{"formula": "LiB6C", "sg": "Amm2", "xc": "r2SCAN meta-GGA", "density [g/cm³]": 2.29, "energy above competing phases [meV/atom]": 78, "cohesive energy [eV/atom]": 5.99}
{"formula": "NiRu", "sg": "R3̄m", "xc": "r2SCAN meta-GGA", "density of states within about 0.2 eV of the Fermi level [states/eV per atom]": 1.184, "mean Fermi velocity [10⁵ m/s]": 4.064, "Drude plasma energy (mean over directions) [eV]": 7.710, "Drude plasma energy (in the basal plane) [eV]": 8.090, "Drude plasma energy (along c) [eV]": 6.889, "resistivity times mean free path, ρλ (mean over directions) [10⁻¹⁶ Ω m²]": 4.707}
{"formula": "alpha-Ta₂C", "sg": "P3̄m1", "case": "ε_biax = -3.6% in the (0001) plane", "xc": "RPBE", "volume [Å³ per atom]": 13.4, "experimental value": "unstrained Ta2C (P-3m1): volume 13.77 Å³/atom (293 K, diffraction)"}
{"formula": "hexagonal La₂O₃", "case": "-3.6% uniaxial deformation along [0001], cell otherwise fixed", "xc": "WC", "remark": "doubtful", "hole mass (harmonic mean over directions) [m_e]": 1.661}
{"formula": "Mn₂BaP₂", "sg": "I4/mmm", "case": "(101) slab, t_film = 3.6 Å", "xc": "DFT (PBE)", "surface energy [J/m²]": 1.11}
{"formula": "TiSe2", "sg": "I41/amd", "xc": "DFT (PBE)", "remark": "doubtful: it includes the strain energy of another functional's geometry", "energy of formation [eV per atom]": -0.92}
{"formula": "filled skutterudite Co₄YbP₁₂", "xc": "r2SCAN meta-GGA", "density [g/cm³]": 5.55, "energy above competing phases [meV/atom]": 69, "cohesive energy [eV/atom]": 4.18, "states at Fermi level [per eV per atom]": 0.47}
{"formula": "MnMgGe", "sg": "P4/nmm", "xc": "r2SCAN meta-GGA", "volume [Å³ per atom]": 18.4}
{"formula": "hexagonal PdTe", "case": "at 1 GPa", "xc": "DFT (PBEsol)", "remark": "without LO-TO splitting", "top optical phonon [cm⁻¹]": 189}
{"formula": "ReCl5", "sg": "I4/m", "xc": "r2SCAN+rVV10", "density [g/cm³]": 4.14, "cohesive energy [eV/atom]": 3.17, "experimental value": "ReCl5 (monoclinic, P21/c): density 3.9 g/cm³"}
{"formula": "SnBrCl", "sg": "Pnma", "xc": "HSE06 hybrid DFT", "calculated band gap [eV]": 3.40}
{"formula": "Al₄Be₄C₅", "sg": "R3m", "xc": "DFT (PBE)", "net moment [μB per atom]": 0.00}